1. InVO$_{4}$ [C2/m]: r²SCAN B 108 GPa [experiment: InVO4 (Cmcm): bulk modulus = 69 GPa (powder, synchrotron X-ray diffraction in a diamond-anvil cell)]
2. Ca$_{4}$Ti$_{3}$SnSi$_{4}$O$_{20}$ [P$\bar{1}$]: r²SCAN B 126 GPa